r2SCAN+rVV10 run on Ta4C3O2 (R-3m) finished: volume = 11.4 Å³ per atom
r2SCAN run on Li₂InBTe₄ (I4̄) finished: density = 4.73 g/cm³, energy above competing phases = 104 meV/atom, cohesive energy = 3.11 eV/atom
LDA run on NaTiS₂ (R3̄m) finished: lowest optical phonon at the zone centre (negative if imaginary) = 159.6 cm⁻¹
PBEsol run on MgHgS₂ (P4̄m2), +2% equibiaxial strain in (001), other strain components zero finished: mean distance to the nearest neighbour = 2.507 Å, shortest distance from Hg to its first shell of neighbours = 2.577 Å, longest distance from Hg to its first shell of neighbours = 2.577 Å
r2SCAN+rVV10 run on CaPtP (P6₃/mmc) finished: width of the hyperbolic range of photon energy = 0.90 eV, chroma C* = 15, lightness L* = 81, redness a* = -2, yellowness b* = 15, least plasma energy over polarisations = 1.92 eV
PET-OMAD-S (machine-learned potential) run on Li₂CaPbO₄ (I4̄2m) finished: lowest optical phonon at the zone centre (negative if imaginary) = 185.2 cm⁻¹
r2SCAN run on double perovskite Sr₂CrNbO₆ finished: magnetisation = 0.00 T
AM05+U run on MgZnO₂ (P4/mmm) finished: hole mass (harmonic mean over directions) = 0.798 m_e
r2SCAN+rVV10 run on YH₂Cl (Cmcm) finished: net moment = 0.00 μB per atom
r2SCAN, of the electrons alone, at long wavelengths run on BiAsO₄ (P2₁/m) finished: birefringence = 0.176, refractive index = 2.034 [measured: BiAsO4 (tetrarooseveltite, scheelite type, I41/a): refractive index = 2.2 (at 589 nm, mean index)]
r2SCAN run on WMoNSi (Pmm2) finished: energy of formation = -0.12 eV per atom
r2SCAN run on CsTaB₂O₆ (Cm) finished: energy of formation = -2.79 eV per atom
r2SCANh run on Lu₂Bi₂O₅Br₂ (P4̄m2) finished: volume = 18.6 Å³ per atom
PBEsol run on TaNbMo (P3m1) finished: lowest optical phonon at the zone centre (negative if imaginary) = 142.2 cm⁻¹, resistivity from phonons at 300 K (in the basal plane) = 9.740 μΩ cm, resistivity from phonons at 300 K (along c) = 9.577 μΩ cm, electron-phonon coupling constant λ = 0.524, electrons' mean free path at 300 K = 6.907 nm
PBE run on LiPdTl2Bi2 (F222) finished: volume = 24.8 Å³ per atom
r2SCAN run on La₃Ni₄Ga₂ (C2/m) finished: plasma energy in r2SCAN = 2.86 eV, resistivity at 300 K of a square wire 8 nm wide in r2SCAN = 78.8 μΩ cm, phonon-limited resistivity at 77 K by Ziman's formula = 20.29 μΩ cm, rise of the phonon-limited resistivity with temperature at 300 K in r2SCAN = 0.346 % per K, Drude lifetime of the electrons at 300 K in r2SCAN = 6.0 fs, ratio of the highest to the lowest resistivity by direction in r2SCAN = 2.4
r2SCAN run on CaBeZnAs2 (P3m1) finished: density = 4.53 g/cm³, energy above competing phases = 43 meV/atom, cohesive energy = 3.36 eV/atom
PBEsol run on SrLa₄Ti₄O₁₅ (P3̄c1) finished: bulk modulus = 170 GPa
r2SCAN run on delta′-NbN finished: density of states within about 0.2 eV of the Fermi level = 0.175 states/eV per atom, mean Fermi velocity = 4.565 10⁵ m/s, shear modulus (Hill average) = 211.9 GPa, Young's modulus (Hill average) = 524.6 GPa, elastic constant C11 = 615.7 GPa, elastic constant C12 = 224.9 GPa [measured: NbN (hexagonal epsilon, P63/mmc): shear modulus = 201 GPa (ceramic, 300 K, ultrasonic measurements); NbN (hexagonal): Young's modulus = 480 GPa]
PBEsol+DMFT at 600 K run on rutile MnF₂ (P4₂/mnm), double counting: following, kelvin: 600 finished: magnetic ions' share of the states at the poorer edge of the gap by DMFT, taken as 0 if there is no gap or a wide band sets it = 0.0 %
r2SCAN+rVV10 run on O3-type NaCrS2 (R-3m) finished: density = 3.28 g/cm³, energy above competing phases = -111 meV/atom, cohesive energy = 4.04 eV/atom [measured: density = 3.3 g/cm³ (caswellsilverite, calculated from cell, X-ray)]
PET-OMAD, Reuss's bound at 300 K (on a structure that the potential relaxed and DFT didn't) run on TiTaW2 (Fm-3m) finished: Reuss bulk modulus at 300 K by a learned potential = 202 GPa
WC run on fluoroperovskite CsCaF₃, at 4 GPa finished: volume = 17.0 Å³ per atom
r2SCAN run on gamma-CuTi-type ZrAg finished: energy of formation = -0.13 eV per atom